F6MoSb (R-3) by TM => cell volume per atom 14.6 Å^3/atom
InRh3S6 (I4_1/amd) by r2SCAN+rVV10 => cell volume per atom 19.3 Å^3/atom
Li2NiB2 (P4/mbm) by PBEsol => cell volume per atom 9.5 Å^3/atom
Ca2CoGe3Pt4 (P-4m2) by r²SCAN => cell volume per atom 18.2 Å^3/atom
C6H9AsO6 (R3c) by r2SCAN+rVV10 => cell volume per atom 10.0 Å^3/atom; vs lab value: volume = 11.02 Å³/atom (diffraction)
Ba2GaSe3 (C2) by r²SCAN => cell volume per atom 35.4 Å^3/atom
defect chalcopyrite ZnGa2S4 (I-4) by r2SCAN+D4 => cell volume per atom 20.6 Å^3/atom
Au2CoCuIn2 (P3m1) by PBEsol => cell volume per atom 16.2 Å^3/atom
C8H7NTe2 (P2_1) by HSE06+D3 => cell volume per atom 13.7 Å^3/atom
CaO6PV (P2_1/c) by r²SCAN => cell volume per atom 11.8 Å^3/atom
Mo4NbTa (P-3m1) by GAM => cell volume per atom 16.5 Å^3/atom
Br5Cs2IPa (I4mm) by r2SCAN+rVV10 => cell volume per atom 39.1 Å^3/atom
LaZrPb (P4/nmm) by vdW-DF3-opt1 => cell volume per atom 28.8 Å^3/atom
L10 CoPt (P4/mmm), biaxial ε_∥ = +3%, (001) plane by rSCAN => cell volume per atom 13.7 Å^3/atom; vs lab value: unstrained CoPt (P4/mmm): volume = 13.34 Å³/atom (diffraction)
Sc2ZnAl3 (Pmm2) by MACE-MPA-0 (machine-learned potential) => cell volume per atom 18.1 Å^3/atom
As2OY4 (I4/mmm) by r2SCAN+rVV10 => cell volume per atom 21.7 Å^3/atom
Ti3W5 (I-4m2) by BEEF-vdW => cell volume per atom 16.1 Å^3/atom
GeIn2Se (P-4m2) by r²SCAN => cell volume per atom 29.6 Å^3/atom
BeCdP4Sn2 (I-4) by r²SCAN => cell volume per atom 22.6 Å^3/atom
MoNb3Se8 (P6_3/mmc) by r2SCAN+rVV10 => cell volume per atom 21.5 Å^3/atom
Nb2CdC (P63/mmc) by r²SCAN => cell volume per atom 15.8 Å^3/atom
Ni3Pd12Zn (P4/mmm) by r²SCAN => cell volume per atom 14.1 Å^3/atom
Ge7Si2C (R3m) by r²SCAN => cell volume per atom 20.0 Å^3/atom
Al2Ga3InMn6 (Cm) by SevenNet-l3i5 (machine-learned potential) => cell volume per atom 14.0 Å^3/atom